Calculated properties

SrAu₂GaSn (No. 129)
functional: r2SCAN meta-GGA
plasma frequency: 5.24 eV
rms Fermi velocity: 7.60 ×10⁵ m/s
resistivity times mean free path: 14.6 ×10⁻¹⁶ Ω m²
lowest plasma frequency: 2.88 eV
highest plasma frequency: 6.08 eV
resistivity times mean free path along best axis: 10.7 ×10⁻¹⁶ Ω m²

ScMn₄Ga₈ (No. 139), double counting: fixed, bands: pbesol, kelvin: 600
functional: PBEsol+DMFT at 600 K with a fixed double counting
magnetic ions' share of the states at the poorer edge of the gap by DMFT, taken as 0 if there is no gap or a wide band sets it: 0.00 %
mean lasting moment of the Mn atoms by DMFT: 2.05 μB

ferroelectric lithium niobate, at 300 K
functional: r2SCAN meta-GGA
lattice thermal conductivity (a): 4.1 W/(m K)
lattice thermal conductivity (b): 4.1 W/(m K)
lattice thermal conductivity (c): 5.5 W/(m K)
lab value: thermal conductivity = 4.5 W/(m K) (single crystal, in the basal plane, 300 K), thermal conductivity = 4.4 W/(m K) (single crystal, along c, 300 K)

α-LiGaO2 (R-3m), neutral Ga vacancy
functional: r2SCAN meta-GGA
change of the net moment by a vacancy: 3 μB

Pb₂ZnSnTe₄ (No. 99)
functional: vdW-DF3-opt2
formation energy: -0.26 eV per atom

GdScZn₄ (No. 191)
functional: r2SCAN meta-GGA
states at the Fermi level: 0.56 per eV per atom

HfGe (Fm-3m)
functional: PBEsol + spin-orbit coupling
phonon-limited resistivity at 300 K: 48.0 μΩ cm
lab value: HfGe (Pnma): resistivity = 160 μΩ cm (polycrystal, 293 K, four-probe)

Sc₅Hf (No. 38)
functional: r2SCAN meta-GGA
mean Bader basin volume (Sc): 19.5 Å³
mean Bader basin volume (Hf): 44.1 Å³